When SnTe [P63/mmc, No. 194] (initialized in the wurtzite phase) is calculated with MS2 (remark: doubtful: it includes the strain energy of another functional's geometry), the energy relative to the NiAs type structure is 120.3 meV/atom.

We ran r2SCAN on ordered Sr0.5Ca0.5Al [Cmcm, No. 63] and found that its mean Bader basin volume (Sr) is 30.9 Å³, its mean Bader basin volume (Ca) is 38.2 Å³ and its mean Bader basin volume (Al) is 35.0 Å³.

We ran r2SCAN on La2Pd2In [P4/mbm] and found that its bulk modulus is 75 GPa. Measurements on it find a bulk modulus of 48 GPa (linear compressibilities under hydrostatic pressure).

We ran r2SCAN+rVV10 on P63/mmc NiAs(10-10) on R-3m CuRhO2(01-12) (remark: this method failed a lab check: work of separation) and found that its work of separation is 1.27 J/m².

When Sn2ZrO6 [P-31m, No. 162] is calculated with r2SCAN, the electrons per atom (filled shells, Zr 4d) is 1.6, the band centre from the valence band top (filled shells, Zr 4d) is -2.94 eV, the electrons per atom (filled shells, Sn 5s) is 0.6, the band centre from the valence band top (filled shells, Sn 5s) is -6.17 eV, the electrons per atom (filled shells, Sn 5p) is 0.9 and the band centre from the valence band top (filled shells, Sn 5p) is -3.64 eV.

When interstitial Si in Al2Si2O7 [C2/c] is calculated with HSE06, the transition level above valence band (-1/-2) is 5.76 eV and the transition level below conduction band (-1/-2) is 1.42 eV.

When CrAlIn2S6 [C2/c, No. 15] is calculated with HSE06, the calculated band gap is 2.2 eV.

When MnSr2N3 [Cmce, No. 64] (T = 300 K) is calculated with r2SCAN, the cubic forces at classical thermal displacements percent of harmonic is 15, the four phonon percent of heat carrying phonons scattering is 9 and the tunnelling percent of conductivity is 9.

We ran r2SCAN+rVV10 on PdK2Br4F2 [C2/m, No. 12] and found that its electron density of states mass is 1.8 m_e, its effective density of conduction states at 300 K is 6.3e+19 per cm³, its distance to the next conduction band is 0.91 eV, its hole mass is 1.1 m_e, its hole density of states mass is 1.6 m_e and its effective density of valence states at 300 K is 4.9e+19 per cm³.

We ran PBEsol on ZnGeP2 [I-42d, No. 122] (cell parameters taken from ZnGeAs2) and found that its lowest optical phonon at the zone centre (negative if imaginary) is 97.85 cm⁻¹.

We ran r2SCAN on LaFeAl11 [C2/m] and found that its plasma frequency is 3.80 eV, its rms Fermi velocity is 4.94 ×10⁵ m/s, its resistivity times mean free path is 18.6 ×10⁻¹⁶ Ω m², its lowest plasma frequency is 2.93 eV, its highest plasma frequency is 4.37 eV and its resistivity times mean free path along best axis is 14.7 ×10⁻¹⁶ Ω m².

We ran r2SCAN with HSE06 band edges on nitrogen substituting for oxygen (N_O) in NdB3O6 [C2/c, No. 15] (8f (0.11, 0.11, 0.71)) and found that its unpaired electrons (charge +2) is 1, its unpaired electrons (charge +1) is 0.00, its unpaired electrons (charge 0) is 1 and its unpaired electrons (charge -1) is 0.00.

We ran r2SCAN+rVV10 on CdPb3Te4 [R-3m, No. 166] and found that its hole mass (harmonic mean over directions) is 0.244 m_e, its shear modulus (Hill average) is 19.33 GPa, its Young's modulus (Hill average) is 51.07 GPa, its elastic constant C11 is 71.31 GPa and its elastic constant C12 is 34.87 GPa.

We ran r2SCAN on Sn6Au5 [C2/m, No. 12] and found that its net moment is 0.0 μB per atom.

We ran r2SCAN on Cu2BiYO2S2 [P4mm, No. 99] and found that its elastic constant (C11) is 189 GPa, its elastic constant (C12) is 64.8 GPa, its elastic constant (C13) is 65.0 GPa, its elastic constant (C33) is 122 GPa, its elastic constant (C44) is 33.0 GPa and its elastic constant (C66) is 49.0 GPa.

When AlScBa2Te5 [Cmc21, No. 36] is calculated with r2SCAN+rVV10, the electron mass (along a) is 0.28 m_e, the electron mass (along c) is 0.80 m_e and the electron mass (along b) is 1.8 m_e.

When Rh6NiCr2 [C2/m, No. 12] is calculated with r2SCAN, the net moment is 0.2 μB per atom.

When Al7Ga6 [C2/m, No. 12] is calculated with r2SCAN, the states at the Fermi level per eV per atom of its element (Ga 4s) is 0.11, the states at the Fermi level per eV per atom of its element (Ga 4p) is 0.30 and the states at the Fermi level per eV per atom of its element (Al 3p) is 0.23.

When GaZn2Ag [Imm2, No. 44] is calculated with r2SCAN, the plasma frequency is 7.96 eV, the rms Fermi velocity is 11.5 ×10⁵ m/s, the resistivity times mean free path is 9.71 ×10⁻¹⁶ Ω m², the lowest plasma frequency is 7.53 eV, the highest plasma frequency is 8.75 eV and the resistivity times mean free path along best axis is 8.18 ×10⁻¹⁶ Ω m².

When Al23Ni6La4 [C2/m, No. 12] is calculated with r2SCAN, the mean Bader basin volume (La) is 21.8 Å³, the mean Bader basin volume (Ni) is 27.4 Å³ and the mean Bader basin volume (Al) is 13.7 Å³.

When Ga3Co4Fe [R-3m, No. 166] ((0001) plane strained biaxially by -1%) is calculated with r2SCAN, the density of states within about 0.2 eV of the Fermi level is 0.442 states/eV per atom, the spin polarisation near the Fermi level is 12.72 % and the largest spin moment on one atom is 2.932 μB.

We ran HSE06 on a random alloy of Ba3V0.5P1.5O8 [R-3m] and found that its calculated band gap with spin-orbit coupling is 5.40 eV.

We ran r2SCAN + spin-orbit coupling on CB electrons in ilmenite-type TlSbO3 and found that its Seebeck coefficient at 900 K (doping 1e+18 per cm³) is -746 μV/K, its Seebeck coefficient at 900 K (doping 1e+19 per cm³) is -547 μV/K, its Seebeck coefficient at 900 K (doping 1e+20 per cm³) is -349 μV/K and its Seebeck coefficient at 900 K (doping 1e+21 per cm³) is -156 μV/K.

We ran HSE06 on VMnKBr6 [C2/c, No. 15] and found that its calculated least direct gap is 2.34 eV.